DFT results

Cu1 In1 Se3 Sn1 Te1 [P1] (+1.2% uniaxial strain along [010]) was studied in GGA-PBEsol, where its theoretical smallest direct gap equals 0.163 eV.
Within HISS, the (100) facet of Ba2 S6 Th1 [P4_2/nmc] (8.2 Å film) is found to have a theoretical smallest direct gap of 2.308 eV. Experimentally, bulk Ba2 S6 Th1 (P42/nmc) has a band gap of 2.46 eV (optical measurement).
Within RS-DDH, Cs1 Na2 O1 Se3 Ta1 [Cm] is found to have a theoretical smallest direct gap of 4.204 eV.
Within HSE, Au1 Ge4 K3 [Pmmn] is found to have a theoretical smallest direct gap of 1.403 eV.
Within rVV10, C10H6O6 [C2/c] (at 0.5 GPa) is found to have a theoretical smallest direct gap of 2.245 eV.
Al5P2AsSb2 [R3m] was studied in HSE, where its theoretical smallest direct gap equals 1.164 eV.
Xe [Fm-3m] was studied in LDA (VWN), where its theoretical smallest direct gap equals 5.809 eV. In the lab, Xe (solid, Fm-3m) shows a band gap of 9.3 eV (55 K).
B2 C8 Hg1 P8 [P-3m1] was studied in r²SCANh, where its theoretical smallest direct gap equals 1.306 eV.
Within HSE, ordered GeS0.4Se0.4Te0.2 [R3m] is found to have a theoretical smallest direct gap of 0.881 eV.
Ca1 H6 Lu1 Na1 [P-6] (at 2.5 GPa) was studied in LDA, where its theoretical smallest direct gap equals 3.384 eV.
Within GGA-PBEsol, ordered LiSn0.5Ge0.5Se1.5S0.5 [Cm] (-1.6% biaxial strain in the (100) plane) is found to have a theoretical smallest direct gap of 1.582 eV.
Within HSE, pyrargyrite silver orthothioantimonite is found to have a theoretical smallest direct gap of 2.579 eV.
Within LDA (VWN), cubic potassium tantalum oxide is found to have a theoretical smallest direct gap of 2.683 eV. Experiment gives it a smallest direct gap of 4.15 eV (295 K, spectroscopic ellipsometry).
Within HSE12, the (001) facet of In2 O5 Sn1 [Cmcm] (10.5 Å film) is found to have a theoretical smallest direct gap of 3.538 eV.
ordered Ge0.625Si0.375 [Pm] (+2.4% biaxial strain in the (001) plane) was studied in HSE (remark: doubtful), where its theoretical smallest direct gap equals 0.653 eV.
F6 N1 O2 P1 [C2/m] (-2% biaxial strain in the (001) plane) was studied in B1WC, where its theoretical smallest direct gap equals 5.476 eV.
ordered Cu2HfSe2.5S0.5 [Pm] was studied in LDA, where its theoretical smallest direct gap equals 0.428 eV.
Within rSCAN, Cl6 Na1 Rb1 Te1 [P312] is found to have a theoretical smallest direct gap of 3.432 eV.
Within TASK, hexagonal cadmium(II) sulfide (+1.5% biaxial strain in the (11-20) plane) is found to have a theoretical smallest direct gap of 2.538 eV. Experiment gives unstrained CdS (P63mc) a band gap of 2.58 eV (at 1.3 K).
Cs1 K1 Se1 [P4_2/mmc] was studied in revM11, where its theoretical smallest direct gap equals 6.079 eV.
Within r²SCANh, COS (carbon oxysulfide) [R3m] is found to have a theoretical smallest direct gap of 6.256 eV.
Within DD-r²SCANH, FrRb2Ag3As2 [R-3m] is found to have a theoretical smallest direct gap of 2.288 eV.
Ag2 Ba1 O3 Se1 Si1 [Cmm2] was studied in LDA (remark: doubtful: the gap is so narrow that the bands may be crossed or inverted), where its theoretical smallest direct gap equals 0.434 eV.
Within r²SCAN0, Ba2 O6 Sr1 W1 [C2/m] (+1.5% biaxial strain in the (010) plane) is found to have a theoretical smallest direct gap of 5.463 eV.